{"formula": "trigonal Li2La5Y3Si6O24(O2)", "sg": "P3, No. 143", "xc": "r2SCAN meta-GGA", "volume [Å³/atom]": 12.8}
{"formula": "wurtzite-stannite MgCu2SiS4", "case": "ε_biax = +1.5% in the (100) plane, all other strains zero", "xc": "CAM-B3LYP", "computed band gap [eV]": 5.93, "expt.": "unstrained MgCu2SiS4 (orthorhombic, Pmn21): band gap = 3.2 eV"}
{"formula": "rhombohedral CdZn3Se4", "sg": "R3m, No. 160", "case": "(11-20) in-plane biaxial strain of +1.2%", "xc": "optB88-vdW", "computed smallest direct gap [eV]": 0.570, "expt.": "CdZn3Se4 (alloy, F-43m): band gap = 2.46 eV (film, 15 K, photoluminescence)"}
{"formula": "rhombohedral Hg4Se3Te", "sg": "R3m, No. 160", "xc": "DFT-LDA", "remark": "without LO-TO splitting", "highest zone-center phonon frequency [cm-1]": 181}
{"formula": "monoclinic Cs3InSe3", "sg": "C2/m, No. 12", "xc": "r2SCAN+rVV10", "mean Bader basin volume (Cs) [Å³]": 41.0, "mean Bader basin volume (In) [Å³]": 21.1, "mean Bader basin volume (Se) [Å³]": 44.9}
{"formula": "orthorhombic Cs3PaSe4", "sg": "Cmmm, No. 65", "xc": "r2SCAN+rVV10", "electron density of states mass [m_e]": 13, "effective density of conduction states at 300 K [per cm³]": 1.2e+21, "distance to the next conduction band [eV]": 0.00, "hole mass [m_e]": 1.0, "hole density of states mass [m_e]": 1.3, "effective density of valence states at 300 K [per cm³]": 3.6e+19}
{"formula": "rock-salt ThSb", "xc": "r2SCAN+rVV10", "nearest neighbours (Th–Sb) [Å]": 3.18}
{"formula": "hexagonal K5AuP2", "sg": "P6_3/mmc, No. 194", "xc": "the study of doping limits (r2SCAN+rVV10, against HSE06's band edges)", "p-type doping limit above the valence-band top [eV]": 0.20}
{"formula": "tetragonal TaVPdAu", "sg": "P4mm, No. 99", "xc": "r2SCAN meta-GGA", "formation energy [eV/atom]": -0.24}
{"formula": "orthorhombic BaPbNCl", "sg": "Pmm2, No. 25", "xc": "HSE06 hybrid DFT", "density of states within about 0.2 eV of the Fermi level [states/eV per atom]": 0.169, "mean Fermi velocity [10⁵ m/s]": 3.158}
{"formula": "monoclinic TiGeO4", "sg": "P2_1/c, No. 14", "case": "V_Ge defect", "xc": "HSE06 hybrid DFT", "transition level above valence band (-1/-4) [eV]": 1.06, "transition level below conduction band (-1/-4) [eV]": 2.16}
{"formula": "monoclinic MnPo2O6", "sg": "P2_1/c, No. 14", "xc": "r2SCAN+U shifted to the HSE06 gap", "onset of direct absorption at 1 per μm [eV]": 3.59, "computed onset above band gap [eV]": 0.26, "onset of direct absorption at 10 per μm [eV]": 4.04, "direct absorption at 589 nm [per μm]": 0.00, "efficiency of an ideal solar cell 0.5 μm thick by direct absorption [%]": 0.9}